First-principles data

DFT (r2SCAN) run on Zr₃Co₄Sn (#166) finished: formation energy from the elements = -0.4 eV/atom
PBE+D3(BJ) run on Ag (#225) finished: volume per atom = 17 A^3/atom [measured: volume 16.87 Å³/atom (diffraction)]